RbScCr2O8 (C2/m); r²SCAN; C11: 30.1 GPa; C12: 20.1 GPa; C13: 9.9 GPa; C22: 99.9 GPa; C23: 23.5 GPa; C33: 40.4 GPa
Ag2MnSiSSe3 (Cm); LDA; electron band mass: 0.94 mₑ
Ti2Cu4Ni2B (I4/mmm); SevenNet-l3i5 (machine-learned potential) (remark: without LO-TO splitting); highest-frequency Γ mode without LO–TO splitting: 588 cm-1
Ca3PI3 (I4_132); r2SCAN+U ΔSCF, scaled to measurement; estimated lowest 4f→5d absorption energy of Ce³⁺: 2.58 eV
SrV2O4 (C2221); r2SCAN+U; atomic volume: 11.3 Å^3/atom
LiNiAu6 (P4/mmm); r²SCAN; atomic volume: 16.1 Å^3/atom
Sr2Pd2Ga (Immm); r²SCAN; E_f: -0.69 eV per atom
ZrRh2Li (P4/mmm); rev-vdW-DF2; density of states N(E) averaged over approximately EF ± 0.2 eV: 0.489 states/eV per atom; Fermi-surface average of vF: 4.688 10⁵ m/s
Zr3Co2Zn3 (P-62m); r²SCAN; bulk modulus K: 115 GPa
NiSc4N4H (I4/mmm); r²SCAN; crystal density: 4.62 g/cc; energy relative to competing phases: 90 meV/atom; crystal binding energy relative to isolated atoms: 5.88 eV per atom; Fermi-level density of states: 0.04 per eV per atom
Na4Ga3Ge3O12I (P-43n); r²SCAN; oxygen electric field gradient (Vzz): 10.4 ×10²¹ V/m²; asymmetry parameter η of the O EFG tensor: 0.48; absolute value of eQV_zz/h at the oxygen nucleus: 6.43 MHz; max. NQR freq. (O): 1.85 MHz; iodine electric field gradient (Vzz): 0.00 ×10²¹ V/m²
RbBrI6 (R-3m); r²SCAN (remark: doubtful); index of refraction n for 589 nm light: 2.474; k at 589 nm: 0.707
CuV2Te4 (Fd-3m); r2SCAN+rVV10; N(EF): 0.52 per eV per atom
Sc2Au4ZnAl (R-3m); r²SCAN; 3d orbital population per Sc atom (occupied states): 2.0; centroid of the occupied Sc 3d PDOS (EF = 0): -2.72 eV; 5d orbital population per Au atom (occupied states): 9.6; centroid of the occupied Au 5d PDOS (EF = 0): -5.24 eV; 3d orbital population per Zn atom (occupied states): 10; centroid of the occupied Zn 3d PDOS (EF = 0): -7.59 eV
Na2Sr9Ni4O18 (P321); r²SCAN; computed Eg: 0.87 eV
FrK2I3 (P-3m1); r2SCAN+rVV10; density-of-states mass of conduction electrons: 0.35 mₑ; conduction-band effective DOS at room temperature: 5.3e+18 cm⁻³; energy separation between the two lowest conduction bands: 1.22 eV; effective mass of holes: 2.8 mₑ; hole density-of-states effective mass: 3.0 mₑ; valence band effective density of states Nv at room temperature: 1.3e+20 cm⁻³
K2SnCl4 (Cmmm); r2SCAN+rVV10; b-axis hole mass mh,b: 2.9 mₑ; hole mass parallel to the c-axis: 4.4 mₑ; hole effective mass along the a axis: 6.4 mₑ
CsDyMo2O8 (P2/c); r²SCAN; atomic volume: 16.1 Å^3/atom
Sc3RuC4(2 0 -1) (C2/m), outermost layer Sc, subsurface 2 C, Sc and Ru and, on the other side, outermost layer 2 C, subsurface Sc and Ru; r²SCAN; averaged surface energy E_surf: 2.35 J/m²; azimuthally averaged mean surface stress (tensile > 0): 0.4 N/m
La3CuSnS7 (P6_3), electrons; r2SCAN + spin-orbit coupling; Seebeck coefficient at 900 K and a carrier concentration of 1e+18 cm⁻³: -724 μV K⁻¹; Seebeck coefficient at 900 K and a carrier concentration of 1e+19 cm⁻³: -525 μV K⁻¹; Seebeck coefficient at 900 K and a carrier concentration of 1e+20 cm⁻³: -328 μV K⁻¹; Seebeck coefficient at 900 K and a carrier concentration of 1e+21 cm⁻³: -135 μV K⁻¹
delafossite SmCuO2(11-20), outermost layer SmCuO2, subsurface SmCuO2, from the bulk band edges; HSE (remark: 4f levels left out); conduction band minimum below the vacuum level: 1.02 eV
CrCo2 (Cmcm); r²SCAN; net magnetization: 0.00 Bohr magnetons per atom
La3AlTe6 (Cmc2_1); r2SCAN+rVV10 and r2SCAN; electron Fröhlich parameter αe: 1.19; polaron binding energy E_pol (electron): 25 meV; electron polaron effective mass: 0.81 mₑ; αh: 1.07; hole polaron stabilization energy: 23 meV; effective mass of the hole polaron: 0.64 mₑ
Rb3AgMn2Cl9 (P-3m1); HSE; computed Eg: 0.00 eV
CsCl-type CsAu, 197Au Mössbauer spectrum; r²SCAN; nuclear quadrupole splitting of Au: 0.00 mm/s
TlPuVO6 (C2); r²SCAN; E_f: -2.36 eV per atom
Pd2PtGe2 (Cmc2_1); r²SCAN; maximum ρλ over the transport axes: 34.3 ×10⁻¹⁶ Ω m²
YCuSTe (P2_1/c); r²SCAN; directional harmonic mean hole mass ⟨1/mh*⟩⁻¹: 0.456 mₑ
N (C222_1), at 1.5 GPa; M06-SX; computed Eg: 9.86 eV [experiment: N2 (Pa-3): optical gap = 8.5 eV (film, 6 K, VUV absorption)]
a-GeAsTe (atomic ratio Ge:As:Te = 33:6:61); HSE (remark: a learned potential made the glass); computed Eg excluding tail states: 1.308 eV
K4CuV5O15Cl (P4); r²SCAN; saturation magnetisation μ_0M_s: 0.027 T
TaNb3AsSb3 (Pmm2); r²SCAN; lowest zone-centre optic mode frequency (negative when imaginary): 54.89 cm-1